- fluorite-type SrCl2, +3% biaxial strain in the (001) plane: LAK calculated minimum direct band gap 5.697 eV; vs observed: unstrained SrCl2 (Fm-3m): band gap = 7.5 eV
- Mg2OsH4 (space group Cmcm, no. 63): r²SCANh magnetic moment per atom 0.0 μ_B/atom
- Cd2MgS2Se (space group I-4m2): PBEsol calculated bandgap energy 1.3 eV
- ScCuSi (space group P6_3/mmc, no. 194): r²SCAN average volume per atom 16 Å³/atom
- Td-TaIrTe4, two-dimensional (2D) nanosheet, 1 layer: PET-OMAD-S+D3(BJ) (machine-learned potential) energy of cleavage 1.0 J m-2
- AgPdSn2 (space group P-3m1): r²SCAN formation enthalpy -0.2 eV per atom
- zinc-blende ZnS: PBEsol (remark: without LO-TO splitting) highest phonon wavenumber at q = 0 (without LO–TO splitting) 281 1/cm; vs observed: highest zone-centre phonon = 277.5 cm⁻¹ (16 K, Raman scattering)
- BaSeS (space group Cc, no. 9): vdW-DF-cx formation enthalpy -1.5 eV per atom